Crystal  Symmetry  Case  Functional  Remark  Result  observed
Na4SnS4  P-421c  -  DFT-r2SCAN  signs depend on the cell's orientation  nonlinear optical coefficient d14 4.98 pm/V  -
ordered Hg0.5Cd0.5S  #33  small hole polaron  r²SCAN+rVV10  no self-trapped carrier was found  self-trapping energy 0.00 eV  -
Pt2ZrGa  #225  -  DFT-r2SCAN  -  DOS at the Fermi level 0.52 per eV per atom  -
Li2AlBS4  I-4  -  DFT-PBEsol  -  lowest q = 0 optical phonon frequency ν_opt (minus sign if imaginary) 133.2 cm-1; mean electronic dielectric constant ε_∞ 4.918; directionally averaged long-wavelength refractive index 2.217; n_e − n_o 0.042  -
NbW2MoB4  #38  -  DFT-r2SCAN  -  elastic tensor component C44 236 GPa; elastic tensor component C55 213 GPa; elastic tensor component C66 266 GPa  -
HfZr6In  #187  -  DFT-PBEsol  -  D(E) averaged from about 0.4 eV below to about 0.4 eV above E_F 0.994 states/eV per atom  -
CaCd2As2  #164  -  DFT-r2SCAN  -  mean atomic volume 24.2 Å3/atom  volume = 23.99 Å³/atom (diffraction)
SrZn2As2 (10-11)/Ca2SiO4 (100) junction  -  -  r²SCAN+rVV10  -  work of separation per unit area 0.79 J/m²; shortest distance across the interface 2.10 Å; interfacial dipole shift 1.97 eV  -
triclinic tungsten(VI) oxide  #2  electron transport  r²SCAN with spin–orbit coupling  -  Seebeck coefficient at 900 K and a carrier concentration of 1e+18 cm⁻³ -664 μV K⁻¹; Seebeck coefficient at 900 K and a carrier concentration of 1e+19 cm⁻³ -466 μV K⁻¹; Seebeck coefficient at 900 K and a carrier concentration of 1e+20 cm⁻³ -269 μV K⁻¹; Seebeck coefficient at 900 K and a carrier concentration of 1e+21 cm⁻³ -95 μV K⁻¹  -
ScMg3Pt3  Cmmm  -  DFT-r2SCAN  -  avg. Bader charge (Sc) 1.60 e; avg. Bader charge (Mg) 1.55 e; avg. Bader charge (Pt) -2.08 e  -
MgIn2Se4  R-3m  -  r²SCAN+rVV10  -  K/G 2.20; P-wave velocity V_P 3.33 km s⁻¹; transverse speed of sound 1.77 km s⁻¹; average acoustic velocity 1.98 km s⁻¹; θ_D 196 K; glass limit of κ_lat 0.42 W/(m K)  -
AgCuAl2  #160  -  PET-OMat-S (machine-learned potential)  without LO-TO splitting  ω_max(Γ) 294 cm-1  -
NiB4O7  #63  at 300 kelvin  r²SCAN+U  -  50% thermal conductivity accumulation frequency at 100 nm grain size 157 cm-1; 90% thermal conductivity accumulation frequency at 100 nm grain size 463 cm-1  -
Sr4AgF10  #166  -  DFT-r2SCAN  -  in-plane electron effective mass m*_ab 2.2 m0  -
Zr2As  #189  -  DFT-HSE06  -  K_0 140 GPa  -
CsSbH2Cl8  #2  vacant Cl site, Wyckoff position 2i (0.45, 0.22, 0.11)  DD-RSH-CAM  further charges may be stable  (+/0) charge transition level above the VBM 3.78 eV; (+/0) charge transition level below the CBM 1.71 eV; (0/-) charge transition level above the VBM 4.04 eV; (0/-) charge transition level below the CBM 1.45 eV  -
potassium aurate(100) slab  #63  film 6.5 angstroms in thickness  DFT-PBEsol  -  surface energy per unit area 0.22 J/m²  -
Mn2RuIr6  #2  -  DFT-r2SCAN  -  V_zz(Mn) 1.28 ×10²¹ V/m²; η_Q(Mn) 0.89; magnitude of C_Q(Mn) 10.2 MHz; highest-frequency Mn NQR line 2.75 MHz; V_zz(Ru) -3.81 ×10²¹ V/m²  -
Mg3Y2Mn  #123  -  DFT-PBEsol  -  mean atomic volume 23.3 Å3/atom  -
Pm-3m CuAu3(111) on P63/mmc Ru(0001)  -  -  r²SCAN+rVV10  -  work of separation per unit area 3.62 J/m²; shortest distance across the interface 2.74 Å; contact potential difference (CPD) 0.206 eV  -
Zr2MoAg  #123  -  MACE-MPA-0 (machine-learned potential)  without LO-TO splitting  ω_max(Γ) 175 cm-1  -
Ti2FeNiIr2In2  #115  -  DFT-r2SCAN  -  E_form -0.45 eV/atom  -
rubidium cobalt fluoride  #221  -  r²SCAN+U  with HSE06's ε∞  highest Γ-point phonon frequency including LO-TO splitting 477 cm-1  -
NaY13Mg4Zr2Re2Rh18  P4/mmm  -  DFT-r2SCAN  the magnetic order is undecided  total magnetic moment per atom 0.00 μ_B/atom  -